We ran DFT (r2SCAN) on U4Os7Ge6 (No. 229) and found that its maximum local magnetic moment is 1.82 μB, its μ_0M_s is 0.29 T, its abs((N_↑ − N_↓)/(N_↑ + N_↓)) at EF is 63 % and its energy of the lowest non-ferromagnetic order relative to the ferromagnetic state is 33 meV per magnetic atom.

We ran r2SCAN+rVV10 with HSE06 band edges on N on S's site in LaSbS2Br2 (P21/c) (site 4e at 0.16 0.67 0.8) and found that its transition level ε(+/0) measured from the VBM is 0.68 eV, its transition level ε(+/0) measured down from the CBM is 2.30 eV, its transition level ε(0/-) measured from the VBM is 0.69 eV and its transition level ε(0/-) measured down from the CBM is 2.29 eV.

When Pbcn AlTaO4(010) on Pnma GeS(100), fit 2 is calculated with r2SCAN+rVV10 with HSE06 band edges, the valence band discontinuity ΔEv (positive if higher in the film) is -2.80 eV and the conduction band discontinuity ΔEc (positive if higher in the film) is 0.499 eV.

We ran DFT (PBEsol) on AgF2H (No. 166) (+2% biaxial strain parallel to (0001)) and found that its lattice strain perpendicular to the (0001) planes is -2.728 %.

We ran DFT (r2SCAN) on InWO (No. 147) and found that its magnetization M is 0.0 μ_B/atom.

We ran DFT (r2SCAN) on CaSnF6 (No. 225) (remark: has imaginary modes; without LO-TO splitting) and found that its highest optical phonon frequency at Γ is 629 cm⁻¹.

We ran r2SCAN+U on MnVO4·H2O (C2/c) and found that its Vzz(Mn) is 1.15 ×10²¹ V/m², its η of the EFG at Mn is 0.79, its absolute value of the nuclear quadrupole coupling constant of manganese is 9.14 MHz, its highest NQR transition frequency for Mn is 2.50 MHz, its Vzz(V) is -1.64 ×10²¹ V/m² and its η of the EFG at V is 0.74.

When Mo2N (No. 166) (8 GPa) is calculated with hybrid DFT (HSE06), the density of states N(E) averaged over approximately EF ± 0.2 eV is 0.381 states/eV per atom and the Fermi-surface average of vF is 5.079 10⁵ m/s.

When hcp Cd (6 GPa) is calculated with SOGGA, the computed band gap is 0.0 eV. Measurements on Cd (P63/mmc) at ambient pressure find a band gap of 0 eV (a metal, no gap).

We ran DFT (r2SCAN) on Sc6Pt5 (No. 71) and found that its N(EF) including spin-orbit coupling is 0.57 per eV per atom and its E_coh (SOC) is 5.73 eV/atom.

When Ni2RhCu6 (No. 187) is calculated with r2SCAN + spin-orbit coupling, the local orbital moment on Ni for spin quantisation along the c axis is 0.038 μB and the nickel orbital moment m_orb for S ∥ a is 0.029 μB.

We ran DFT (r2SCAN) on Sr5Cu4 (P63/mcm) and found that its shortest Sr–Cu distance is 3.03 Å.